{"compound": "lithium hydride (LiH)", "space_group": "R3m, rhombohedral", "method": "DFT (r2SCAN)", "lowest zone-center optical phonon frequency (negative if imaginary) [1/cm]": 206.8, "mean high-frequency relative permittivity": 3.735, "long-wavelength refractive index n_∞ averaged over polarisation directions": 1.933, "signed birefringence (n_ε − n_ω)": 0.021, "measured": "LiH (Fm-3m): refractive index = 1.9 (prism indices at 436-589 nm extrapolated to infinite wavelength); LiH (NaCl type, Fm-3m): electronic permittivity = 3.6 (infrared reflectivity oscillator fit)"}
{"compound": "CrB-type niobium monoboride", "system": "biaxially strained by +1.6% in the (001) plane, cell otherwise fixed", "method": "DFT (r2SCAN)", "lowest zone-center optical phonon frequency (negative if imaginary) [1/cm]": 207.2}
{"compound": "Ba3SnO4", "space_group": "I4/mmm, tetragonal", "method": "PET-MAD-S 1.6 (machine-learned potential)", "lowest zone-center optical phonon frequency (negative if imaginary) [1/cm]": -364.7}
{"compound": "Au2HgSiS2Se2", "space_group": "C2, monoclinic", "method": "DFT (r2SCAN)", "lowest zone-center optical phonon frequency (negative if imaginary) [1/cm]": 37.03, "mean high-frequency relative permittivity": 7.034, "long-wavelength refractive index n_∞ averaged over polarisation directions": 2.652}
{"compound": "ordered Ge0.6Si0.4", "space_group": "R-3m, rhombohedral", "system": "biaxially strained by +4.5% in the (0001) plane", "method": "DFT (PBEsol)", "lowest zone-center optical phonon frequency (negative if imaginary) [1/cm]": 50.44}
{"compound": "CuZnSn2O6", "space_group": "R3, rhombohedral", "method": "SevenNet-l3i5 (machine-learned potential)", "lowest zone-center optical phonon frequency (negative if imaginary) [1/cm]": 98.50}
{"compound": "Cd2OTe", "space_group": "I-42d, tetragonal", "system": "biaxially strained by -1.5% in the (001) plane", "method": "PET-OMat-S (machine-learned potential)", "lowest zone-center optical phonon frequency (negative if imaginary) [1/cm]": 39.87}
{"compound": "ZrIrAuIn", "space_group": "F-43m, cubic", "method": "optB86b-vdW", "lowest zone-center optical phonon frequency (negative if imaginary) [1/cm]": 56.37}
{"compound": "Ag2GeTe3", "space_group": "Cmc21, orthorhombic", "method": "DFT (r2SCAN)", "lowest zone-center optical phonon frequency (negative if imaginary) [1/cm]": 21.73, "mean κ_lat (T = 300 K) [W/m·K]": 0.778, "average κ_L at 300 K (isotopically pure) [W/m·K]": 0.781}
{"compound": "Cd4SnTe5", "space_group": "I4/mmm, tetragonal", "method": "PET-OMat-S (machine-learned potential)", "lowest zone-center optical phonon frequency (negative if imaginary) [1/cm]": 20.74}
{"compound": "NiTi", "space_group": "P21/m", "system": "+3.6% shear strain between [100] and [010]", "method": "DFT (r2SCAN)", "lowest zone-center optical phonon frequency (negative if imaginary) [1/cm]": 155.0}
{"compound": "ordered HgSe0.75Te0.25", "space_group": "P3m1, trigonal", "method": "Stillinger-Weber (force field)", "lowest zone-center optical phonon frequency (negative if imaginary) [1/cm]": 28.85}
{"compound": "Mg2ZrAu4Ge", "space_group": "P4/mmm, tetragonal", "method": "hybrid DFT (HSE06)", "lowest zone-center optical phonon frequency (negative if imaginary) [1/cm]": 42.76}
{"compound": "Sc2CaSnO6", "space_group": "R3", "method": "DFT (r2SCAN)", "lowest zone-center optical phonon frequency (negative if imaginary) [1/cm]": 172.8, "mean high-frequency relative permittivity": 4.038, "long-wavelength refractive index n_∞ averaged over polarisation directions": 2.010, "signed birefringence (n_ε − n_ω)": -0.064}
{"compound": "Ca2Zn2GeSn", "space_group": "P-6m2, hexagonal", "system": "with the lattice vectors of Sr2Zn2GeSn", "method": "hybrid DFT (HSE06)", "lowest zone-center optical phonon frequency (negative if imaginary) [1/cm]": 51.23}
{"compound": "CdBe4Te5", "space_group": "I-4m2", "method": "PET-MAD-S 1.6 (machine-learned potential)", "lowest zone-center optical phonon frequency (negative if imaginary) [1/cm]": 44.66, "mean κ_lat (T = 300 K) [W/m·K]": 12.89, "in-plane (⊥ c) lattice thermal conductivity at 300 K [W/m·K]": 16.25, "average κ_L at 300 K (isotopically pure) [W/m·K]": 14.18}
{"compound": "Hf2TiZr6Ag3", "space_group": "Cmmm, orthorhombic", "system": "biaxially strained by +3% in the (001) plane, cell otherwise fixed", "method": "DFT (PBEsol)", "lowest zone-center optical phonon frequency (negative if imaginary) [1/cm]": 73.88}
{"compound": "MgMoPt6", "space_group": "P4/mmm, tetragonal", "method": "EAM (force field)", "lowest zone-center optical phonon frequency (negative if imaginary) [1/cm]": 65.38}
{"compound": "ordered AlAs0.8Sb0.2", "space_group": "I-4, tetragonal", "method": "DFT (PBEsol)", "lowest zone-center optical phonon frequency (negative if imaginary) [1/cm]": 94.37, "mean high-frequency relative permittivity": 10.21, "long-wavelength refractive index n_∞ averaged over polarisation directions": 3.195}
{"compound": "Na2Li2BaP2", "space_group": "R-3m", "method": "DFT (PBEsol)", "lowest zone-center optical phonon frequency (negative if imaginary) [1/cm]": 83.48, "mean κ_lat (T = 300 K) [W/m·K]": 2.075, "in-plane (⊥ c) lattice thermal conductivity at 300 K [W/m·K]": 2.438, "c-axis lattice thermal conductivity at 300 K [W/m·K]": 1.347, "average κ_L at 300 K (isotopically pure) [W/m·K]": 2.080}
{"compound": "GeSc2S2Te2", "space_group": "Imm2", "method": "PET-OMAD-S (machine-learned potential)", "lowest zone-center optical phonon frequency (negative if imaginary) [1/cm]": -112.4}
{"compound": "ZrMoCN", "space_group": "P-6, hexagonal", "method": "MACE-MPA-0 (machine-learned potential)", "lowest zone-center optical phonon frequency (negative if imaginary) [1/cm]": -38.19}
{"compound": "Au5Sn", "space_group": "R32, rhombohedral", "system": "uniaxial strain ε = -0.75% along [0001]", "method": "DFT (r2SCAN)", "lowest zone-center optical phonon frequency (negative if imaginary) [1/cm]": 35.12}
{"compound": "NaAgGa2Te4", "space_group": "I-4, tetragonal", "system": "biaxially strained by -2.25% in the (001) plane", "method": "DFT (r2SCAN)", "lowest zone-center optical phonon frequency (negative if imaginary) [1/cm]": 25.32}